Formula	Symmetry	Case	Functional	Remark	Average volume per atom [Å^3/atom]	measured
CsNpF5	C2/c	-	r²SCAN	-	27	-
ZrIrP	P21/m	-	r²SCAN	-	15	-
TlCu3SeS	C2/m	-	r²SCAN	-	19	-
ordered Ba0.25Ca0.75Te	Cmmm	-	BLYP	-	37	-
Ti2TaB4	Immm	-	r²SCAN	-	10	-
LaZnInTe3	P21/m	-	r2SCAN+rVV10	-	35	-
TeBiCl	P3m1	-	PBEsol+D3	doubtful: it relaxed to a cell whose proportions differ from the given one's by over 8%	30	-
MoMnAl	I4mm	-	r²SCAN	-	14	-
SrNd2Te4	P2/m	-	r2SCAN+rVV10	-	38	-
AgInZrSe3	P21/m	-	HSE06	-	26	-
C5H2N4	Pca21	-	r2SCAN+rVV10	-	12	volume 12.49 Å³/atom (295 K, diffraction)
C16H22Br6F2N2Pb	P-1	-	BEEF-vdW	-	14	-
BaTi2SnO6	R3m	-	r2SCANh	-	13	-
Zn2SnGeAs4	I-4	-	HSE06	-	24	-
HfNi6Sb	P4/mmm	-	HSE06	-	13	-
Ca2Pd4AuSb3	P-4m2	-	r²SCAN	-	22	-
Y5Si3N9	Cmce	-	HSE06	-	13	-
Hf0.111Zr0.889Se2	P-3m1	random alloy	r2SCAN+rVV10	-	26	-
Zr2Ti2CuAg	Pm	-	r²SCAN	-	18	-
CaNdO2	I41/amd	-	r²SCAN	-	15	-
Hf2IrAl3	P63/mmc	-	r²SCAN	-	17	-
BaPb2GaO4F	I4/mcm	-	HSE06	-	16	-
CsTlRuBr6	I-4m2	-	PET-OMat-S (machine-learned potential)	-	34	-
Zr3Te	P4/mmm	-	SevenNet-0 (machine-learned potential)	-	22	-